[DFT-r2SCAN] monoclinic Lu2GeO5 [P2_1/c, monoclinic]: highest polar longitudinal frequency = 858 cm-1
[DFT-PBEsol] rhombohedral CdSe (cadmium selenide) [R3m, rhombohedral]: computed smallest direct gap = 0.500 eV [experiment: CdSe (P63mc): band gap 1.74 eV (300 K)]
[r²SCAN+rVV10] monoclinic CuGaTeS [Cc, monoclinic], temperature: 300: lattice thermal conductivity in its best direction at 300 K by the Boltzmann equation in r2SCAN = 9.89 W/(m K), mean lattice thermal conductivity with one isotope of each element at 300 K by the Boltzmann equation in r2SCAN = 8.99 W/(m K), share of the heat-carrying phonons' scattering that is by four-phonon collisions at 300 K by the Boltzmann equation in r2SCAN = 12.4 %, free path beyond which half of the heat is carried at 300 K by the Boltzmann equation in r2SCAN = 157.4 nm, lattice thermal conductivity along a at 300 K by the Boltzmann equation in r2SCAN = 8.82 W/(m K), lattice thermal conductivity along b at 300 K by the Boltzmann equation in r2SCAN = 7.82 W/(m K)
[derived from HSE06 and from r²SCAN's bands fitted to HSE06's (with spin-orbit coupling)] 2H-GaP, temperature: 300, bands: hse06, carriers: holes, doping: 19: computed band gap with spin-orbit coupling = 2.14 eV [experiment: GaP (P63mc): band gap 2.19 eV (nanostructure, film, 10 K, photoluminescence excitation)]
[PET-OMat-S (machine-learned potential)] tetragonal PbGe3 (lead germanide) [I-42d, tetragonal]: elastic constant C44 = 34.19 GPa, Poisson's ratio (Hill average) = 0.262, longitudinal speed of sound in a polycrystal = 3.620 km/s, transverse speed of sound in a polycrystal = 2.055 km/s, elastic Debye temperature = 223.2 K
[DFT-r2SCAN] monoclinic BaPtV2O8 (barium platinum vanadium oxide) [C2/m, monoclinic]: energy above hull = 0.0 meV/atom, cohesive energy = 5.61 eV/atom, density = 5.13 g/cm³, formation energy with spin-orbit coupling = -2.299 eV/atom
[r²SCAN+rVV10] monoclinic PtTeS [C2/m, monoclinic]: states at Fermi level with spin-orbit coupling = 0.18 per eV per atom
[DFT-PBEsol] Li2BaSiS4 [I-42m]: elastic Debye temperature = 332.7 K
[DFT-r2SCAN] βII-Li2ZnSiO4, at 300 K: frequency below which heat is carried (50%) = 70 cm-1, frequency below which heat is carried (90%) = 156 cm-1
[DFT-r2SCAN] rock-salt ThN [Fm-3m, cubic]: states at the Fermi level per eV per atom of its element (Th 6d) = 0.56, states at the Fermi level per eV per atom of its element (Th 5f) = 0.37, states at the Fermi level per eV per atom of its element (N 2p) = 0.066
[DFT-r2SCAN] orthorhombic CdAmTiSbO7 [Imma, orthorhombic]: mean Bader charge (Cd) = 1.36 e, mean Bader charge (Am) = 2.12 e, mean Bader charge (Ti) = 2.39 e, mean Bader charge (Sb) = 3.10 e, mean Bader charge (O) = -1.28 e
[DFT-r2SCAN] Y3Co2Al5 [P4/mbm]: states at the Fermi level = 0.58 per eV per atom
[DFT-r2SCAN] monoclinic Li6Nd(BO3)3 [P2_1/c, monoclinic]: electron mass (at 11° from [10−1]) = 0.53 m_e, electron mass (at 6° from [101]) = 0.78 m_e, electron mass (along b) = 1.1 m_e
[r²SCAN+rVV10] In(101) on ZrO2(210) (polar orthorhombic hafnia structure): spacing = 2.03 Å
[r²SCAN+rVV10] NbPd3(001) (I4/mmm) covered by Li(100) (Im-3m): work of separation = 2.58 J/m², shortest distance across = 2.53 Å, contact potential = -1.30 eV
[DFT-r2SCAN] PbHfSi2O7 [C2]: electrons per atom (filled shells, Si 3p) = 0.9, band centre from the valence band top (filled shells, Si 3p) = -4.91 eV, electrons per atom (filled shells, O 2p) = 5.1, band centre from the valence band top (filled shells, O 2p) = -3.21 eV
[r²SCAN with HSE06 band edges] CaSiO3-walstromite, Si_i defect, in the growth that favours it most: formation energy with Fermi level at valence band top (charge -2) = 14.75 eV
[DFT-r2SCAN] tetragonal SrLaON [P4/mmm, tetragonal] (remark: has imaginary modes; without LO-TO splitting): highest zone-center phonon = 292 cm-1
[r²SCAN+rVV10] rhombohedral CsNa2BiBr6 (cesium sodium bismuth bromide) [R3, rhombohedral]: electrons per atom (filled shells, Cs 5p) = 6.0, band centre from the valence band top (filled shells, Cs 5p) = -6.57 eV, electrons per atom (filled shells, Bi 6s) = 2.0, band centre from the valence band top (filled shells, Bi 6s) = -9.19 eV, electrons per atom (filled shells, Bi 6p) = 2.0, electrons per atom (filled shells, Br 4p) = 5.6
[DFT-r2SCAN] Zr2HfPdSi4 [Pm]: shortest distance from Zr to its first shell of neighbours = 2.679 Å, longest distance from Zr to its first shell of neighbours = 3.016 Å
[DFT-r2SCAN] CaRh2Ga5 [Immm]: interband ε2 (0.5 eV) = 52, interband ε2 (0.75 eV) = 42, interband ε2 (1 eV) = 42, interband ε2 (1.25 eV) = 31, interband ε2 (1.5 eV) = 24, interband ε2 (2 eV) = 20
[DFT-PBEsol] trigonal CsPbIrH6 (cesium lead iridium hydride) [P3m1, trigonal]: lowest optical phonon at the zone centre (negative if imaginary) = 50.00 cm⁻¹, mean electronic relative permittivity = 5.319, long-wavelength refractive index (mean over directions) = 2.306, birefringence (extraordinary less ordinary index) = -0.500
[r²SCAN+rVV10] orthorhombic Ba2MgSnSe5 (barium magnesium tin selenide) [Cmc2_1, orthorhombic]: nearest neighbours (Sn–Se) = 2.51 Å, nearest neighbours (Mg–Se) = 2.56 Å, nearest neighbours (Ba–Se) = 3.18 Å
[r²SCAN+rVV10] CdS(11-20) (P6_3mc) covered by YN(100) (Fm-3m): work of separation = 0.71 J/m², shortest distance across = 2.36 Å, interface dipole = -1.96 eV